Simulation summary

SrAg₆Si₂ [P4/mmm], at the lattice parameters of CaAg₆Si₂ by PET-OMAD-S (machine-learned potential) -> bulk modulus K 104 GPa
Ti₂GaN [R3m] by r2SCAN meta-GGA -> bulk modulus K 170 GPa [measured: Ti2GaN (P63/mmc): bulk modulus 189 GPa (anvil cell compression)]
ZnZr6Cl12 [R-3] by r2SCAN meta-GGA -> bulk modulus K 26 GPa
La₂H₃O [Pn3̄m] by r²SCAN+rVV10 -> bulk modulus K 87 GPa
Sr₂ScPd₃As₄ [P4̄m2] by r2SCAN meta-GGA -> bulk modulus K 85 GPa
Ce₂Ni₂In [P4/mbm] by r2SCAN meta-GGA -> bulk modulus K 90 GPa
gadolinium orthoborate [R3̄c] by r2SCAN meta-GGA -> bulk modulus K 142 GPa [measured: GdBO3 (monoclinic pseudo-vaterite, C2/c): bulk modulus 170 GPa (nanostructure, 300 K, synchrotron powder XRD in diamond anvil cell)]
Ca₂GaGe [Amm2] by r2SCAN meta-GGA -> bulk modulus K 47 GPa
Mg₃Hf₅B₈ [P6̄m2] by r2SCAN meta-GGA -> bulk modulus K 139 GPa
Mg₃Se₂Te [Imm2] by PET-MAD-S 1.6 (machine-learned potential) -> bulk modulus K 43 GPa
MgLu₂Ag [Fm3̄m] by PET-OMat-S (machine-learned potential) -> bulk modulus K 55 GPa
Ca₃Pt₄Al₇ [Immm] by r2SCAN meta-GGA -> bulk modulus K 80 GPa